DFT results

At the hybrid DFT (HSE06) level, GaAl3N3As (P3m1) (remark: doubtful: it includes the strain energy of another functional's geometry) shows an energy of formation of -0.72 eV per atom. According to DFT-PBEsol, Ag2GeS3 (Cmc21) has a lowest optical phonon at the zone centre (negative if imaginary) of 31.37 cm⁻¹, a mean lattice thermal conductivity at 300 K of 0.651 W/(m K) and a mean lattice thermal conductivity at 300 K with a single isotope of each element of 0.654 W/(m K). As measured, Ag2GeS3 (Cmc21) has a thermal conductivity of 0.26 W/(m K) (polycrystal, 91% dense, 300 K, PPMS thermal transport). According to DFT (r2SCAN), melt-quenched amorphous N17W62Zr21 (remark: a learned potential made the glass) has a density of 14.059 g/cm³ and a formation energy of -0.067 eV/atom. At the DFT (r2SCAN) level, Mg5AuIn2 (Pbam) shows an absorption of a small sphere in water (400 to 700 nm) of 7.6 μm²/μm³ and an absorption of a small sphere in water (700 to 1350 nm) of 2.0 μm²/μm³. At the DFT (r2SCAN) level, MnFe4CoSb4 (I-4) (remark: the magnetic order is undecided) shows a largest atomic moment of 4.20 μB, a magnetisation of 1.09 T, a size of the spin polarisation at Fermi level of 37 % and a lead of parallel spins over the best other order of 2 meV per magnetic atom. According to DFT (r2SCAN), Ca3Pd7Ga2 (R-3m) has an interband ε2 (0.5 eV) of 75, an interband ε2 (0.75 eV) of 66, an interband ε2 (1 eV) of 42, an interband ε2 (1.25 eV) of 29, an interband ε2 (1.5 eV) of 21 and an interband ε2 (2 eV) of 16. At the r2SCAN+U level, manganese selenite (P21/c) shows a largest spin moment within a sphere of 4.19 μB and a best other order less best altermagnet of -1.4 meV per magnetic atom. In experiments on MnSeO3 (perovskite, Pnma), the ordered moment is 4.64 μB (for Mn, 2.6 K, neutron powder diffraction). According to DFT (r2SCAN), TbRu3B2 (P6/mmm) has a bulk modulus of 237 GPa. According to r2SCAN+rVV10, Sr2NAt (R-3m) has an energy above hull of 0.0 meV/atom, a density of 5.99 g/cm³ and a formation energy with spin-orbit coupling of -1.159 eV/atom. At the DFT (r2SCAN) level, MgAt2O6 (P21) shows an electrons per atom (filled shells, At 6p) of 2.0, a band centre from the valence band top (filled shells, At 6p) of -4.92 eV, an electrons per atom (filled shells, O 2p) of 5.0 and a band centre from the valence band top (filled shells, O 2p) of -2.15 eV. At the DFT (r2SCAN) level, BaPb2AtF5 (P4/nmm) shows an electrons per atom (filled shells, Ba 5p) of 6.0, a band centre from the valence band top (filled shells, Ba 5p) of -11.38 eV, an electrons per atom (filled shells, Pb 6s) of 1.9, a band centre from the valence band top (filled shells, Pb 6s) of -6.21 eV, an electrons per atom (filled shells, Pb 6p) of 0.9 and a band centre from the valence band top (filled shells, Pb 6p) of -3.85 eV. According to r2SCAN-L, Hf2Ni4ZnAl (P-3m1) has a volume of 14.2 Å³ per atom. According to r2SCAN+rVV10 and r2SCAN, β-K2Hg3Ge2S8 (remark: signs depend on the cell's orientation) has a piezoelectric strain coefficient (d14) of 5.6 pC/N, a piezoelectric strain coefficient (d16) of -3.2 pC/N, a piezoelectric strain coefficient (d21) of -2.6 pC/N, a piezoelectric strain coefficient (d22) of 2.5 pC/N, a piezoelectric strain coefficient (d23) of 1.4 pC/N and a piezoelectric strain coefficient (d25) of 2.1 pC/N. According to r2SCAN+rVV10, indium(I) sulfide (P31m) has a nearest neighbours (In–S) of 2.68 Å. At the optB88-vdW level, TiVWSi6 (Fmm2) shows a density of states within about 0.2 eV of the Fermi level of 0.307 states/eV per atom. According to DFT (r2SCAN), a neutral Ga vacancy (9-fold site) in Rh2Ga5 (P-1) (28-atom cell) has a density of states within about 0.4 eV of the Fermi level of 0.271 states/eV per atom. At the DFT (r2SCAN) level, HfSi2C3 (Imm2) shows a mean electron mass of 0.32 electron masses. According to DFT (r2SCAN), PdPt2Cu (Imma) has a states at the Fermi level per eV per atom of its element (Pd 4d) of 0.88, a states at the Fermi level per eV per atom of its element (Pt 5d) of 1.03 and a states at the Fermi level per eV per atom of its element (Cu 3d) of 0.20. At the r2SCAN with HSE06 band edges level, Li on Mg's site in MgAu2F8 (P21/c) (in the growth that favours it most) (remark: further charges may be stable) shows a formation energy with Fermi level at valence band top (charge -1) of 2.58 eV. At the MACE-MPA-0 (machine-learned potential) level, TaZrCGe (P-6m2) shows a lowest optical phonon at the zone centre (negative if imaginary) of 61.43 cm⁻¹. At the DFT (r2SCAN) level, Y2Sc2CAs2 (I4/mmm) shows an energy of formation of -1.25 eV per atom. According to DFT (r2SCAN), LaNi3Si2 (P63/mmc) has a states at the Fermi level per eV per atom of its element (La 5d) of 0.87, a states at the Fermi level per eV per atom of its element (La 4f) of 0.079, a states at the Fermi level per eV per atom of its element (Ni 3d) of 0.55 and a states at the Fermi level per eV per atom of its element (Si 3p) of 0.33. At the DFT (r2SCAN) level, La2Fe2Ge2N (C2/m) shows a net moment of 0.00 μB per atom. According to PBEsol+DMFT, NbRu8 (I4/mmm) has a largest lasting moment of a d shell in the paramagnet of 0.135 μB, a largest instantaneous moment of a d shell of 1.696 μB and a mass enhancement of the quasiparticles of 1.204.